Within r2SCAN meta-GGA, RhSi$_{3}$P$_{3}$ (P2$_{1}$, No. 4) is found to have a wavenumber ν̃ of the most intense IR line of 442 1/cm, a maximum IR mode intensity of 228 km/mol, a sum of infrared (IR) band intensities of 2261 km/mol and a highest polar LO phonon frequency of 523 1/cm.
Antisite S on the Se sublattice (SSe) in Zn$_{2}$SeS (P$\bar{4}$m2, No. 115) (at the allowed chemical potentials that minimize its formation energy) was studied in r2SCAN with HSE06 band edges, where its defect formation energy ΔH$_{D}$,q (q = 0, E$_{F}$ = E$_{V}$) equals -0.05 eV.
Within LDA (VWN), α-SnSe (Pnma, No. 62) is found to have a computed E$_{g}$ of 0.57 eV. Experimentally, it has a band gap of 0.96 eV (orthorhombic alpha-SnSe, single crystal, 300 K).
Within a dielectric-dependent hybrid + spin-orbit coupling, the KNbO$_{3}$/CaHf$_{0.25}$Ti$_{0.75}$O$_{3}$ heterojunction, strained to SrTiO$_{3}$ (001) (remark: this method failed a lab check: barrier for electrons) is found to have an electron barrier from KNbO$_{3}$ into CaHf$_{0.25}$Ti$_{0.75}$O$_{3}$ of 1.044 eV.
monoclinic Cr$_{3}$Se$_{4}$ was studied in r2SCAN meta-GGA, where its ρλ figure of merit along the worst transport axis equals 76.5 ×10⁻¹⁶ Ω m² and its spin polarization of the current equals 100 %.
BaBeSiO$_{4}$ (Cm, No. 8) was studied in r2SCAN meta-GGA (remark: signs depend on the cell's orientation), where its electronic EO coefficient r$_{33}$^el equals -0.69 pm/V, its electronic EO coefficient r$_{11}$^el equals -0.89 pm/V, its electronic EO coefficient r$_{31}$^el equals 0.63 pm/V, its electronic EO coefficient r$_{42}$^el equals 0.37 pm/V, its electronic EO coefficient r$_{62}$^el equals 0.11 pm/V and its electronic EO coefficient r$_{51}$^el equals 0.26 pm/V.
Y$_{2}$Ga$_{3}$Al$_{3}$ (Pmmm, No. 47) was studied in r2SCAN meta-GGA, where its Y 4d electron count per atom (filled states) equals 2.6, its band center ε_4d − E$_{F}$ of occupied Y states equals -2.60 eV, its Ga 4s electron count per atom (filled states) equals 1.1, its band center ε_4s − E$_{F}$ of occupied Ga states equals -6.37 eV, its Ga 4p electron count per atom (filled states) equals 2.0 and its band center ε_4p − E$_{F}$ of occupied Ga states equals -3.19 eV.
Within r2SCAN meta-GGA, YTi$_{6}$Sn$_{4}$ (R$\bar{3}$m, No. 166) is found to have a single-crystal elastic constant C11 of 182 GPa, a single-crystal elastic constant C12 of 52.0 GPa, a single-crystal elastic constant C13 of 54.3 GPa, a single-crystal elastic constant C33 of 228 GPa, a single-crystal elastic constant C44 of 40.9 GPa and a single-crystal elastic constant C14 of -13.6 GPa.
Within HSE06 hybrid DFT, F on O's site next to Ti on Al's site in alpha-Al2O3 (R-3c) (remark: shallow levels aren't counted) is found to have a maximum stable charge of 2 e and a lower limit of the stable charge-state range of -2 e.
AgBS4O14 (P21/c) was studied in r2SCAN meta-GGA, where its Ag 4d electron count per atom (filled states) equals 9.9, its occupied Ag 4d band centre relative to the VBM equals -0.32 eV, its B 2p electron count per atom (filled states) equals 1.0, its occupied B 2p band centre relative to the VBM equals -8.51 eV, its S 3p electron count per atom (filled states) equals 1.2 and its occupied S 3p band centre relative to the VBM equals -7.12 eV.
Within r2SCAN shifted to the HSE06 gap, BaSr$_{2}$CuF$_{8}$ (P$\bar{1}$, No. 2) is found to have a RI (long-wavelength limit) of 1.45, an ion-clamped dielectric constant of 2.11, a n at 589 nm of 1.46, a birefringence in the long-wavelength limit of 0.034, an optical birefringence at 589 nm of 0.036 and a V-number of 100.
Within DFT (PBEsol), CsNa$_{2}$As (Fm$\bar{3}$m, No. 225) is found to have a lowest ω$_{opt}$(Γ) (< 0 if imaginary) of 62.13 1/cm and a birefringence Δn (n$_{e}$ − n$_{o}$) of 0.000.
YSc$_{2}$Pt$_{2}$In$_{3}$ (Amm2, No. 38) was studied in r2SCAN meta-GGA, where its real part of the relative permittivity at 633 nm equals -6.0 and its imaginary dielectric function ε$_{2}$(633 nm) equals 20.
Within HSE06 hybrid DFT, MnPt$_{3}$Te$_{8}$ (R$\bar{3}$m, No. 166) is found to have a computed E$_{g}$ of 0.00 eV.
Within r2SCAN meta-GGA, Cu2PtGe (P4/mmm) (no spin) is found to have a cell volume per atom of 13.4 Å³/atom.
The (001) surface of Cu$_{3}$GaAl$_{2}$Se$_{6}$ (C2, No. 5) (terminated by CuAlSe$_{2}$ over CuAlSe$_{2}$ and CuAlSe$_{2}$, from the bulk band edges) was studied in HSE06 hybrid DFT, where its surface electron affinity (EA) equals 3.99 eV.
monoclinic Ga$_{2}$S$_{3}$ (Cc, No. 9) was studied in r2SCAN meta-GGA, where its shear modulus equals 26.6 GPa, its Young's modulus equals 64.6 GPa, its Poisson's ratio equals 0.21, its density ρ equals 3.56 g cm⁻³, its inverse volume compressibility equals 36.2 GPa and its elastic anisotropy (universal index) equals 0.39. Experiment gives Ga2S3 (Cc) a density of 3.6 g/cm³ and a bulk modulus of 49 GPa (powder, high-pressure X-ray diffraction data of Lai et al.).
Within r2SCAN meta-GGA, SiO (C2) is found to have a cell volume per atom of 15.2 Å³/atom.
Li$_{2}$CrCl$_{4}$ (C2/m, No. 12) was studied in r2SCAN+U, where its average phonon frequency of the Li atoms equals 217 1/cm, its average phonon frequency of the Cr atoms equals 182 1/cm and its average phonon frequency of the Cl atoms equals 162 1/cm.
B-type Y$_{2}$O$_{3}$ (+4.5% (010) biaxial strain, out-of-plane dimension fixed) was studied in PET-MAD-S 1.6+D3(BJ) (machine-learned potential), where its E(ε) − E(0) equals 52.98 meV/atom and its average in-plane normal stress (+ tensile, − compressive) equals 12.68 GPa.
CsCaYTe$_{3}$ (P2$_{1}$/m, No. 11) was studied in r2SCAN+rVV10, where its density ρ equals 4.84 g cm⁻³, its energy relative to competing phases equals 33 meV/atom and its cohesive energy equals 4.20 eV/atom.
CuNiO$_{2}$ (C2/m, No. 12) (+1% equibiaxial strain in (001)) was studied in r2SCAN+rVV10 (remark: doubtful), where its maximum site-projected spin moment equals 1.556 μ_B, its E(ε) − E(0) equals 1.729 meV/atom and its average in-plane normal stress (+ tensile, − compressive) equals 2.934 GPa.
Electron self-trapping in Li$_{8}$N$_{2}$Se (I4$_{1}$md, No. 109) was studied in r2SCAN meta-GGA (remark: no self-trapped carrier was found), where its energy gain upon self-trapping equals 0.00 eV.
Sc$_{6}$P$_{2}$S$_{3}$ (C2/m, No. 12) was studied in r2SCAN meta-GGA (remark: metallic, and in good metals electrons carry most of the heat), where its ratio of bulk to shear moduli (K/G) equals 1.54, its longitudinal sound velocity equals 7.10 km/s, its transverse speed of sound equals 4.19 km/s, its mean sound velocity v$_{m}$ equals 4.64 km/s, its characteristic Debye temperature Θ equals 516 K and its amorphous limit of the lattice thermal conductivity equals 1.2 W/mK.